Formula	Symmetry	Method	Result	observed
CsCaSbCl6	P312	GGA-PBEsol	c33 12.45 GPa; c44 5.62 GPa; Hill-averaged Poisson ratio 0.348; speed of sound (longitudinal, polycrystalline) 2.679 km/s; transverse acoustic velocity vT in polycrystalline form 1.292 km/s; θD from the mean sound velocity 131.2 K	-
cubanite (Fe2CuS3)	-	r2SCAN+rVV10	c33 112 GPa; c44 25.3 GPa; c66 18.6 GPa	-
Ni2Ag2Zn	I4/mmm	GGA-PBEsol	c33 172.2 GPa; c44 83.48 GPa; Hill-averaged Poisson ratio 0.349; speed of sound (longitudinal, polycrystalline) 4.705 km/s; transverse acoustic velocity vT in polycrystalline form 2.263 km/s; θD from the mean sound velocity 319.9 K	-
In4Ag2Y	P4/mmm	GGA-PBEsol	c33 114.8 GPa; c44 39.71 GPa; Hill-averaged Poisson ratio 0.302; speed of sound (longitudinal, polycrystalline) 3.776 km/s; transverse acoustic velocity vT in polycrystalline form 2.011 km/s; θD from the mean sound velocity 236.9 K	-
LuRb2CsI6	R3	GGA-PBEsol	c33 8.96 GPa; c44 4.36 GPa; Hill-averaged Poisson ratio 0.365; speed of sound (longitudinal, polycrystalline) 1.821 km/s; transverse acoustic velocity vT in polycrystalline form 0.839 km/s; θD from the mean sound velocity 75.86 K	-
Ir7Ni	I4/mmm	SG4	c33 583.8 GPa; c44 240.4 GPa; Hill-averaged Poisson ratio 0.265; speed of sound (longitudinal, polycrystalline) 5.517 km/s; transverse acoustic velocity vT in polycrystalline form 3.122 km/s; θD from the mean sound velocity 432.1 K	-
Mg2Zn3S4Se	I-4m2	GGA-PBEsol	c33 90.70 GPa; c44 29.36 GPa; Hill-averaged Poisson ratio 0.339; speed of sound (longitudinal, polycrystalline) 5.274 km/s; transverse acoustic velocity vT in polycrystalline form 2.605 km/s; θD from the mean sound velocity 315.1 K	-
cadmoselite (CdSe)	-	r2SCANh	c33 83.7 GPa; c44 13.3 GPa; c66 14.6 GPa	C33 84.5 GPa (wurtzite), C44 13.17 GPa (single crystal, 298 K), C66 14.3 GPa
NaCl-type YbP	-	rev-vdW-DF2	c33 181 GPa; c44 25.3 GPa; c66 25.3 GPa	C44 62 GPa (NaCl structure, single crystal, Brillouin scattering)
hcp Y	P63/mmc	rVV10	c33 83.2 GPa; c44 25.1 GPa; c66 28.6 GPa	C33 76.9 GPa (hexagonal, single crystal, 298 K, adiabatic), C44 24 GPa, C66 24.7 GPa
chalcopyrite SnCdAs2	-	rev-vdW-DF2	c33 67.7 GPa; c44 30.9 GPa; c66 30.3 GPa	-
PtRbCsCl4Br2	I-4m2	r²SCAN	c33 18.53 GPa; c44 9.06 GPa; Hill-averaged Poisson ratio 0.259; speed of sound (longitudinal, polycrystalline) 2.320 km/s; transverse acoustic velocity vT in polycrystalline form 1.324 km/s; θD from the mean sound velocity 139.7 K	-
HfTa2Nb3C6	P4/mmm	GGA-PBEsol	c33 722.2 GPa; c44 182.2 GPa; Hill-averaged Poisson ratio 0.219; speed of sound (longitudinal, polycrystalline) 7.416 km/s; transverse acoustic velocity vT in polycrystalline form 4.448 km/s; θD from the mean sound velocity 655.5 K	-
Zn6S2SeTe3	P3m1	GGA-PBEsol	c33 111.5 GPa; c44 23.15 GPa; Hill-averaged Poisson ratio 0.301; speed of sound (longitudinal, polycrystalline) 4.225 km/s; transverse acoustic velocity vT in polycrystalline form 2.255 km/s; θD from the mean sound velocity 260.1 K	-
LuNi2B2C	I4/mmm	RPBE	c33 296 GPa; c44 53.8 GPa; c66 131 GPa	C33 306.8 GPa (77 K, ultrasonic phase method), C44 59.7 GPa (77 K, ultrasonic phase method), C66 157.1 GPa (77 K, ultrasonic phase method)
NbMo3C2N2	P-3m1	GGA-PBEsol	c33 818.4 GPa; c44 262.8 GPa; Hill-averaged Poisson ratio 0.228; speed of sound (longitudinal, polycrystalline) 8.779 km/s; transverse acoustic velocity vT in polycrystalline form 5.215 km/s; θD from the mean sound velocity 791.5 K	-